Ba2BrCl3 (Pn-3m); r2SCAN+rVV10; ΔHf -2.88 eV/atom
Mg3Pd2Bi (P4/mmm); linear response in PBEsol; λ 0.47
Mg2BN2Cl (C2/m); r²SCAN; modulus of rigidity (G) 19 GPa; Young's modulus 49 GPa
ilmenite NaSbO3; PET-OMAD-S (machine-learned potential); volume per atom 13.2 Å3/atom [observed: volume 12.92 Å³/atom (diffraction)]
S (P3_121); r2SCAN+D3(BJ); average electron effective mass 1.26 m0
Li3AlMo2O6 (R3m); r2SCAN+U; absolute DOS spin polarization at EF 0.0 %
CuSe (F-43m); r²SCAN; theoretical density 5.89 g/cm3; crystal binding energy relative to isolated atoms 3.40 eV/atom; N(EF) 0.81 per eV per atom [observed: CuSe (P63/mmc): density 5.99 g/cm³ (298 K), cohesive energy 603 kJ/mol (heats of formation)]
Pb2TeI2 (P-3m1), carriers: electrons; a calculation of masses (PBEsol's bands fitted to HSE06's, with spin-orbit coupling); minimum vertical separation between the two lowest conduction bands near the CBM (HSE06) 1.19 eV; minimum vertical separation between the two lowest conduction bands near the CBM (HSE06, up to 5 eV) 1.19 eV